rhombohedral Sb (space group R-3m), +1% biaxial strain in the (10-10) plane; GGA-PBEsol; lattice constant c 11.18 Å; density 6.699 g/cm³; mean distance to the nearest neighbour 2.915 Å; shortest distance from Sb to its first shell of neighbours 2.915 Å; longest distance from Sb to its first shell of neighbours 3.332 Å; strain normal to the (10-10) plane -0.745 % [experiment: unstrained Sb (hexagonal, R-3m): density = 6.684 g/cm³ (298 K); unstrained Sb (trigonal, R-3m): a = 4.307, c = 11.273 Å]
BaAu2 (space group P6/mmm, No. 191), (10-10) in-plane biaxial strain of -0.5%; GGA-PBEsol; lattice constant c 4.107 Å; density 10.87 g/cm³; mean distance to the nearest neighbour 2.982 Å; shortest distance from Au to its first shell of neighbours 2.758 Å; longest distance from Au to its first shell of neighbours 2.759 Å; strain normal to the (10-10) plane 0.540 % [experiment: unstrained BaAu2 (P6/mmm): a = 4.804, c = 4.119 Å]
beta-sodium azide, uniaxial strain ε = +3% along [11-20]; GGA-PBEsol (remark: doubtful: the cells may differ in a second way, such as a distortion that only some of them made, so their differences needn't come from the stated change); lattice constant c 15.15 Å; density 1.863 g/cm³; mean distance to the nearest neighbour 1.502 Å; shortest distance from Na to its first shell of neighbours 2.462 Å; longest distance from Na to its first shell of neighbours 2.531 Å; mean transverse strain -1.602 % [experiment: unstrained NaN3 (F5_1, trigonal, R-3m): density = 1.846 g/cm³; unstrained NaN3 (β, R-3m): a = 3.646, c = 15.223 Å (single crystal, X-ray diffraction)]
stishovite (silicon(IV) oxide) (space group P42/mnm, No. 136), uniaxial strain ε = +2% along [100]; GGA-PBEsol; lattice constant c 2.667 Å; density 4.220 g/cm³; mean distance to the nearest neighbour 1.762 Å; shortest distance from Si to its first shell of neighbours 1.762 Å; longest distance from Si to its first shell of neighbours 1.827 Å; mean transverse strain -0.544 % [experiment: unstrained SiO2 (stishovite, P42/mnm): a = 4.18, c = 2.667 Å, density = 4.289 g/cm³]
ZnSiN2 (space group R-3m), +1% biaxial strain in the (11-20) plane; GGA-PBEsol; lattice constant c 15.03 Å; density 5.820 g/cm³; mean distance to the nearest neighbour 1.988 Å; shortest distance from N to its first shell of neighbours 1.914 Å; longest distance from N to its first shell of neighbours 1.936 Å; strain normal to the (11-20) plane -0.421 %